Computed values

* SrAg2SiSeS3 (P1): DFT-r2SCAN isochoric molar heat capacity at 50 K 78.4 J/(mol K), isochoric molar heat capacity at 100 K 126.4 J/(mol K), isochoric molar heat capacity at 200 K 166.4 J/(mol K), isochoric molar heat capacity at 298 K 181.6 J/(mol K), isochoric molar heat capacity at 600 K 194.4 J/(mol K), isochoric molar heat capacity at 1000 K 197.6 J/(mol K)
* C4H12Cl2FeO4 (#14): r2SCAN+rVV10 isochoric molar heat capacity at 50 K 55 J/(mol K), isochoric molar heat capacity at 100 K 117 J/(mol K), isochoric molar heat capacity at 200 K 191 J/(mol K), isochoric molar heat capacity at 298 K 246 J/(mol K), isochoric molar heat capacity at 600 K 363 J/(mol K), isochoric molar heat capacity at 1000 K 444 J/(mol K)
* Sc6P2Se3S (C2/m): DFT-r2SCAN hull distance 15 meV/atom, E_coh 5.35 eV atom⁻¹, D(EF) 0.39 per eV per atom, γ_band 11.2 mJ/(mol K²), calculated density 4.28 g/cm³
* SrAgO2 (#123): DFT-r2SCAN absolute entropy at 298.15 K 114.64 J/(mol K)
* Bi2O2(C4O4) (#12): r2SCAN+rVV10 isochoric molar heat capacity at 50 K 54 J/(mol K), isochoric molar heat capacity at 100 K 102 J/(mol K), isochoric molar heat capacity at 200 K 157 J/(mol K), isochoric molar heat capacity at 298 K 192 J/(mol K), isochoric molar heat capacity at 600 K 248 J/(mol K), isochoric molar heat capacity at 1000 K 276 J/(mol K)
* Am2CrGa6 (#225): DFT-r2SCAN hull distance 9 meV/atom, E_coh 3.22 eV atom⁻¹, D(EF) 0.42 per eV per atom, γ_band 9.00 mJ/(mol K²), calculated density 8.99 g/cm³, formation energy with SOC -0.449 eV atom⁻¹
* K2CaCu3F12 (#12): DFT-r2SCAN hull distance 18 meV/atom, E_coh 3.92 eV atom⁻¹, D(EF) 0.22 per eV per atom, γ_band 9.2 mJ/(mol K²), calculated density 3.46 g/cm³
* amorphous zirconium-titanium-aluminum alloy (63 at.% Zr, 27 at.% Ti and 10 at.% Al): DFT-r2SCAN (remark: a learned potential made the glass) total DOS at the Fermi level 1.1 per eV per atom, bare band specific-heat coefficient γb 3.1 ×10⁻⁴ k_B/K per atom
* Hf3GeO8 (I-42m): r2SCAN, harmonic first phonon band gap edge ratio from r2SCAN (upper/lower, 1 when there is no gap) 1.01, r2SCAN-calculated energy of zero-point motion 71.9 meV/atom, vib. entropy (298 K, r2SCAN) 223 J/(mol K)
* NaPtIn5 (#123): DFT-r2SCAN hull distance 33 meV/atom, E_coh 3.02 eV atom⁻¹, D(EF) 0.36 per eV per atom, γ_band 5.95 mJ/(mol K²), calculated density 8.02 g/cm³, formation energy with SOC -0.333 eV atom⁻¹
* CrFe2Ni (I-4m2): DFT-r2SCAN hull distance 141 meV/atom, E_coh 4.29 eV atom⁻¹, D(EF) 0.66 per eV per atom, γ_band 6.20 mJ/(mol K²), calculated density 7.89 g/cm³
* AgAuZn6 (#148): DFT-r2SCAN hull distance 35 meV/atom, E_coh 1.97 eV atom⁻¹, D(EF) 0.23 per eV per atom, γ_band 4.24 mJ/(mol K²), calculated density 9.57 g/cm³, formation energy with SOC -0.079 eV atom⁻¹
* NbPd2Ge3 (#26): DFT-r2SCAN hull distance 26 meV/atom, E_coh 4.78 eV atom⁻¹, D(EF) 0.36 per eV per atom, γ_band 5.10 mJ/(mol K²), calculated density 8.83 g/cm³
* V4InGeN2 (#187): PBEsol+DMFT electronic heat capacity coefficient 20.144 mJ/(mol K²)
* FeCo2Pt9 (#123): DFT-r2SCAN hull distance 2 meV/atom, E_coh 5.62 eV atom⁻¹, D(EF) 0.72 per eV per atom, γ_band 20.4 mJ/(mol K²), calculated density 18.33 g/cm³, formation energy with SOC -0.171 eV atom⁻¹
* InGa5N6 (#115): r2SCAN, harmonic first phonon band gap edge ratio from r2SCAN (upper/lower, 1 when there is no gap) 1.52, r2SCAN-calculated energy of zero-point motion 75.2 meV/atom, vib. entropy (298 K, r2SCAN) 205 J/(mol K)
* TaRh (P4/mmm): PBEsol+DMFT electronic heat capacity coefficient 3.592 mJ/(mol K²)
* TaW3Mo8 (#71): DFT-r2SCAN hull distance 3 meV/atom, E_coh 6.46 eV atom⁻¹, D(EF) 0.47 per eV per atom, γ_band 13.3 mJ/(mol K²), calculated density 13.08 g/cm³, formation energy with SOC -0.047 eV atom⁻¹
* NaCu2SnF8 (#65): DFT-r2SCAN hull distance 78 meV/atom, E_coh 3.87 eV atom⁻¹, D(EF) 0.31 per eV per atom, γ_band 8.8 mJ/(mol K²), calculated density 4.40 g/cm³, formation energy with SOC -2.272 eV atom⁻¹
* CaRhFeP2 (#22): PBEsol+DMFT electronic heat capacity coefficient 11.245 mJ/(mol K²)
* HfTiN2 (#141), same cell size and shape as HfZrN2: PBEsol+DMFT electronic heat capacity coefficient 5.240 mJ/(mol K²)
* AuGeBi (C2): r2SCAN+rVV10 hull distance 87 meV/atom, E_coh 3.39 eV atom⁻¹, D(EF) 0.13 per eV per atom, γ_band 0.93 mJ/(mol K²), calculated density 10.32 g/cm³, formation energy with SOC 0.101 eV atom⁻¹
* AuSnNb2S4 (#164): DFT-r2SCAN hull distance 25 meV/atom, E_coh 4.89 eV atom⁻¹, D(EF) 0.22 per eV per atom, γ_band 4.16 mJ/(mol K²), calculated density 6.54 g/cm³, formation energy with SOC -0.965 eV atom⁻¹
* Ag2S (#63): r2SCAN+rVV10, harmonic r²SCAN maximum phonon frequency ω_max 314 cm⁻¹, vib. entropy (298 K, r2SCAN) 141.3 J/(mol K), phonon ω_min (r2SCAN, negative if imaginary, else 0) 0 cm⁻¹, RMS displacement of Ag along one axis at 0 K (r2SCAN) 0.0575 Å, silver phonon band centre ωav (r2SCAN) 74 cm⁻¹, Ag-sublattice mean force constant at the r2SCAN level 62 N/m; vs measured: Ag2S (P21/c): standard entropy = 140 J/(mol K) (298.15 K, evaluated compilation)